DFT results

platinum monoboride (PtB) in I41md / a learned potential, on a structure that the potential relaxed and DFT didn't / equilibrium volume V0 from ML force field relaxation only (no DFT relaxation): 11.01 A^3/atom / MLIP formation energy (MLIP-relaxed structure, no DFT relaxation): 0.112 eV atom⁻¹ / MLIP energy above competing phases (MLIP-relaxed structure, no DFT relaxation): 263 meV per atom; vs measured: PtB (P63/mmc): volume 9.91 Å³/atom (diffraction)
In2Ti2O7 in Fd-3m / a learned potential, on a structure that the potential relaxed and DFT didn't / equilibrium volume V0 from ML force field relaxation only (no DFT relaxation): 10.99 A^3/atom / MLIP formation energy (MLIP-relaxed structure, no DFT relaxation): -2.543 eV atom⁻¹ / MLIP energy above competing phases (MLIP-relaxed structure, no DFT relaxation): 110 meV per atom